{"compound": "B1 Br2 K1 O3 Zn2", "space_group": "R32", "method": "DFT-HSE06", "calculated band gap [eV]": 5.4, "observed": "optical gap = 5.93 eV (UV absorption)"}
{"compound": "RhNbO4", "space_group": "P-421m", "method": "DFT-r2SCAN", "volume [Å³ per atom]": 11}
{"compound": "SrLaF4", "space_group": "P4/mmm", "method": "DFT-r2SCAN", "formation energy [eV per atom]": -4.0}
{"compound": "Cr1 P1 S1", "space_group": "Pmn21", "method": "r2SCAN+rVV10, averaged at 300 K", "mean hole mass [mₑ]": 0.56}
{"compound": "TlWO2F3", "space_group": "P21", "method": "DFT-r2SCAN", "net magnetic moment [μB per atom]": 0.0}
{"compound": "ordered K0.75Na0.25F", "space_group": "R-3m", "method": "DFT-r2SCAN", "electronic permittivity": 1.93, "lowest optical vibration [cm⁻¹]": 67, "highest vibration at Γ, with the longitudinal shift [cm⁻¹]": 355, "frequency of Na with the other atoms held [cm⁻¹]": 168}
{"compound": "SrCaO2", "space_group": "R-3m", "method": "DFT-HSE06", "calculated least direct gap [eV]": 5.18}
{"compound": "calcite-type FeBO3", "system": "start: r²SCAN", "method": "DFT (r2SCAN)", "band gap of the r2SCAN run from which G0W0 starts [eV]": 1.75}
{"compound": "Au1 Cs1 F4", "space_group": "I4/mcm", "method": "DFT-r2SCAN", "density [g/cm³]": 5.20, "energy above competing phases [meV/atom]": 13, "cohesive energy [eV/atom]": 3.22}
{"compound": "H2 K3 Lu1 O8 Si2", "space_group": "P-1", "method": "DFT-r2SCAN", "mean linear thermal expansion at 300 K in the full quasi-harmonic approximation by r2SCAN [10⁻⁶/K]": 16.3, "share of the positive part of the expansion at 300 K that modes with a negative Grüneisen parameter cancel, by r2SCAN [%]": 2, "mismatch between 17 × 10⁻⁶/K and the mean linear thermal expansion at 300 K by r2SCAN [10⁻⁶/K]": 2.2}
{"compound": "Ga1 In1 Mg1 Te4", "space_group": "I-4", "method": "DFT-HSE06", "calculated band gap [eV]": 2.3}
{"compound": "C2 Hf1 Nb1", "space_group": "P-6m2", "method": "DFT-PBEsol", "formation energy [eV per atom]": -0.2}